Within LDA, ScZn$_{2}$Si (P4/mmm, #123) is found to have an atomic volume of 15 A^3/atom. Antisite Ge on the Zn sublattice in chalcopyrite zinc germanium arsenide (I-42d, #122) (defect formation energy minimized over growth conditions) was studied in r2SCAN with HSE06 band edges, where its formation energy with the Fermi level at midgap equals 1.12 eV. Ag$_{2}$MgCl$_{6}$ (P2$_{1}$/c, #14) was studied in r2SCAN+rVV10, where its net spin moment equals 0.0 Bohr magnetons per atom. SrPdO$_{3}$ (Cmcm, #63) (calculated at 600 K) was studied in r²SCAN, where its 50% thermal conductivity accumulation frequency equals 105 cm-1 and its 90% thermal conductivity accumulation frequency equals 269 cm-1. Within r2SCAN+rVV10, ordered Sr$_{0.5}$Ca$_{0.5}$Bi$_{2}$ (Pm, #6) is found to have an average Bader volume of Sr of 20.4 Å^3, an average Bader volume of Ca of 15.5 Å^3 and an average Bader volume of Bi of 39.0 Å^3. Within r2SCAN+rVV10, KBrCl$_{2}$ (P2$_{1}$/c, #14) is found to have a number of electrons in occupied 3p states per K atom of 6.0, an occupied K 3p band center relative to the valence band maximum of -11.56 eV, a number of electrons in occupied 4p states per Br atom of 4.9, an occupied Br 4p band center relative to the valence band maximum of -1.85 eV, a number of electrons in occupied 3p states per Cl atom of 5.4 and an occupied Cl 3p band center relative to the valence band maximum of -1.58 eV. Within optB88-vdW, Tl2TaSI5 (I4mm) (remark: doubtful) is found to have a hole eff. mass (directional harmonic avg.) of 0.766 m_e. Within mBEEF, ordered Hf$_{0.75}$Zr$_{0.25}$N (P4/mmm, #123) is found to have an E$_{f}$ of -1.8 eV atom⁻¹. Within r2SCAN+rVV10 with HSE06 band edges, a cubic RuSi (110)/hexagonal BeO (11-20) stack is found to have a barrier height for holes going from RuSi to BeO of 4.82 eV and a barrier height for electrons going from BeO to RuSi of -4.07 eV. Within r2SCAN+rVV10, C20H16 (P-1) is found to have a ΔE$_{hull}$ of 277 meV/atom, an E$_{coh}$ per atom of 5.19 eV atom⁻¹ and a crystal density of 1.33 g cm⁻³. Within r2SCAN+rVV10, C$_{16}$H$_{26}$Cl$_{2}$N$_{2}$O$_{16}$ (P-1, #2) is found to have a Pugh's ductility index (B/G) of 2.69, a longitudinal sound velocity v$_{L}$ of 4.24 km s⁻¹, a shear-wave speed c$_{s}$ of 2.11 km s⁻¹, an average speed of sound of 2.37 km s⁻¹, a Debye temperature T$_{D}$ of 342 K and a κ$_{min}$ of 1.1 W m⁻¹ K⁻¹. Within r²SCAN, Zr4Ge3Si4P (Amm2) is found to have a net spin moment of 0.0 Bohr magnetons per atom. Within r²SCAN, La$_{2}$YPd$_{4}$Sn$_{3}$ (P-4m2, #115) is found to have a ρ × λ (worst axis) of 46.3 ×10⁻¹⁶ Ω m². Within r2SCAN+U, the (01-15) Ac$_{2}$FeAlO$_{6}$ surface (R-3, #148) is found to have a surface formation energy of 1.5 J/m^2. Sr3CaPu2N6 (C2/m) was studied in HSE06, where its calculated E$_{g}$ equals 1.6 eV. Within r²SCAN, ErGa$_{2}$ (P6/mmm, #191) is found to have an incompressibility of 85 GPa. ordered Ni$_{2}$Ga$_{2}$Si$_{0.5}$Ge$_{0.5}$ (C2/m, #12) was studied in PBEsol, where its electronic density of states near the Fermi level (within about 0.4 eV) equals 0.297 states/eV per atom, its G$_{VRH}$ equals 70.94 GPa, its Young's modulus (Voigt–Reuss–Hill average) equals 182.4 GPa, its highest Γ-point phonon frequency of the simulation cell equals 362.0 cm-1, its E$_{mix}$ (ref. Ni$_{2}$Ga$_{2}$Ge and Ni$_{2}$Ga$_{2}$Si, both P-3m1) equals 1.420 meV/atom and its Poisson's ratio (Hill) equals 0.286. The (001) surface of Sr2Pt3AuGa4 (P-4m2) (ending in Ga over PtAu) was studied in r²SCAN, where its E$_{vac}$ − E$_{F}$ equals 4.5 eV. As measured, AgInS2 (Pna21) has a band gap of 1.98 eV (300 K, polarized electroreflectance). Within TASK, orthorhombic silver indium sulfide is found to have a calculated E$_{g}$ of 1.8 eV. Within r²SCAN, Zr$_{6}$MoSb$_{2}$ (P-62m, #189) is found to have a ħω_p (intraband, unscreened) of 2.42 eV, a minimum unscreened plasma energy over polarizations of 1.85 eV, a first (lowest) plasmon energy of 17.15 eV, a solar absorptance α$_{s}$ (opaque) of 41 %, a luminous transmittance T$_{lum}$ for a 10 nm thin film of 22 % and a hyperbolic bandwidth of 0.00 eV. Within r2SCAN + spin-orbit coupling, NiPd$_{2}$Cu (R-3m, #166) is found to have a μ$_{orb}$ of Ni (spins ∥ c) of 0.064 μ_B, a μ$_{orb}$ of Pd (spins ∥ c) of 0.010 μ_B, a μ$_{orb}$ of Cu (spins ∥ c) of 0.004 μ_B, a Ni orbital moment for magnetization along the a axis of 0.065 μ_B and a Cu orbital moment for magnetization along the a axis of 0.000 μ_B. cubic CdTe (110) on top of tetragonal InGaP$_{2}$ (112) [zincblende (110)] was studied in r2SCAN+rVV10, where its ideal work of separation equals 0.503 J/m^2, its shortest nearest-neighbour distance across the interface equals 2.49 Å and its interface dipole (ID) equals -0.177 eV. CaRh6As4 (P-6m2) was studied in r²SCAN, where its Drude plasma energy equals 3.1 eV, its RMS Fermi speed equals 0.34 ×10⁶ m/s, its spin-summed Fermi-level DOS equals 0.49 per eV per atom, its electron-phonon interaction constant λ$_{el}$-ph equals 0.52, its electron–phonon transport coupling constant λ$_{tr}$ equals 0.54 and its phonon energy at 50% of the integrated transport EPC strength λ$_{tr}$ equals 16 meV. Sc$_{6}$Ni$_{2}$Rh (Immm, #71) was studied in r²SCAN, where its net spin moment equals 0.0 Bohr magnetons per atom.